{"compound": "SnTiO3", "space_group": "R-3", "method": "DFT-HSE06", "computed E_g^dir [eV]": 3.00, "theoretical density [g/cc]": 4.17, "decomposition energy (negative if stable) [meV/atom]": 7}
{"compound": "LiCs2AsO4", "space_group": "I-4", "method": "DFT-HSE06", "computed E_g^dir [eV]": 5.97}
{"compound": "Zn2BaSb2", "space_group": "P-3m1", "method": "DFT-HSE06", "computed E_g^dir [eV]": 0.28}
{"compound": "SrIBr (strontium bromoiodide)", "space_group": "Pnma", "experimental value": "optical gap = 5.7 eV (78 K)", "method": "DFT-HSE06", "computed E_g^dir [eV]": 4.57}
{"compound": "cotunnite-type plumbous bromide", "experimental value": "optical gap = 3.97 eV (8 K, polarized reflectance)", "method": "DFT-HSE06", "computed E_g^dir [eV]": 4.17}
{"compound": "BiCs2O2I", "space_group": "C2/m", "method": "r²SCANh", "computed E_g^dir [eV]": 2.51, "theoretical density [g/cc]": 5.11, "decomposition energy (negative if stable) [meV/atom]": 107}
{"compound": "CoSi2O5", "space_group": "Cccm", "method": "r²SCAN+U", "computed E_g^dir [eV]": 3.96}
{"compound": "Ti3CrKO8", "space_group": "Cm", "method": "DFT-r2SCAN", "computed E_g^dir [eV]": 1.81}
{"compound": "PbMgCa", "space_group": "F-43m", "method": "DFT-HSE06", "computed E_g^dir [eV]": 0.98}
{"compound": "HgBe2O3", "space_group": "Cmmm", "method": "DFT-r2SCAN", "computed E_g^dir [eV]": 1.95}
{"compound": "NaAlBr4 (sodium aluminum bromide)", "space_group": "I41/a", "method": "DFT-HSE06", "computed E_g^dir [eV]": 5.33}
{"compound": "Hg4Li2O3", "space_group": "Fmm2", "method": "DFT-HSE06", "computed E_g^dir [eV]": 2.88}